Crystal	Symmetry	System	Functional	Calculated energy gap [eV]	experimental value
K2Ce(PO4)2	I41/amd, No. 141	at the r²SCAN equilibrium geometry	r²SCANh	2.7	K2Ce(PO4)2 (P21/c): band gap 2.46 eV (optical absorption)
YNi3Cu2	P6/mmm, No. 191	-	HISS	0.0	-
LiAg3Pt2O6	C2/m, No. 12	-	HSE06	2.3	-
ordered Sr0.5Ca0.5Te3	P-4, No. 81	-	HISS+SOC	1.5	-
ZnSe	P63mc, No. 186	-	GW (G0W0 from PBE)	2.4	ZnSe (zincblende, F-43m): band gap 2.71 eV (300 K)
Ga2S2Se	Cc	-3% biaxial strain in the (001) plane	Hartree-Fock	9.2	-
perovskite GdScO3	-	-	r2SCAN	4.5	-
NiCo2GeSi2	P4mm	on the lattice of RuCo2GeSi2	HISS	0.0	-